crystal; symmetry; case; functional; remark; result
H5 Na2 Pt1; P4/mmm; -; r2SCAN; -; "Allen-Dynes logarithmic average frequency ωln calculated with the r2SCAN functional 66.5 meV; r2SCAN product λ⟨ω²⟩ of EPC constant and mean square phonon frequency 2684 meV²"
Al2 Ni1 Rh1; P4/mmm; -; MACE-MPA-0 (machine-learned potential); without LO-TO splitting; highest phonon wavenumber at q = 0 (without LO–TO splitting) 367 cm⁻¹
CuAu-type InGaP2; -; -2% equibiaxial strain in (001); MACE-MPA-0 (machine-learned potential); -; average volume per atom 23.3 Å3/atom
cubic Li3Sb; -; uniaxial strain ∥ [111]: +0.5%; PET-MAD-S 1.6 (machine-learned potential); -; "energy relative to the unstrained structure 0.140 meV per atom; applied uniaxial stress (σ > 0 for tension) 0.487 GPa"
Bi2 Mn3 Pb1; P63/mmc; -; r2SCAN; -; "theoretical density 9.18 g/cm^3; E_hull (compound itself excluded from the hull) 47 meV per atom; cohesive energy (E_coh) 2.83 eV atom⁻¹; N(EF) 0.32 per eV per atom"
LuAsO3; Pnma; -; r2SCAN+rVV10; -; net spin moment 0.00 μ_B/atom
OsF4; Fdd2; -; a test of r2SCAN+rVV10's magnetic order (no splitting calculated); -; HSE06 mean altermagnetic band splitting 0.000 eV
TeO3; R-3c; -; r2SCAN; -; "separation ΔE between the top valence band and the next lower band at the hole band edge 0.10 eV; minimum interband spacing to the next-higher band over near-edge electron states 4.98 eV; minimum splitting between the top two valence bands near the VBM 0.00 eV; energy of the lowest opposite-spin conduction state above the conduction band minimum 0.00 eV; splitting between the spin-up and spin-down valence band maxima 0.00 eV"
Cr1 O6 U1; I-4; -; r2SCAN+U; -; theoretical density 4.16 g/cm^3
Br1 Cl2 N1; Pmm2; -; r2SCAN+D4; -; heat of formation -0.07 eV atom⁻¹
Cd1 S2 Zn1; P-4m2; -; RPBE; -; lowest zone-center optical phonon frequency (negative if imaginary) 69.55 cm⁻¹
Ge1 Li2 Mg1 O4; Pnma; -; a hybrid's calculation of manganese's light (HSE06 ΔSCF on r2SCAN+U's structure, scaled to measurement); -; Mn²⁺ emission energy 2.31 eV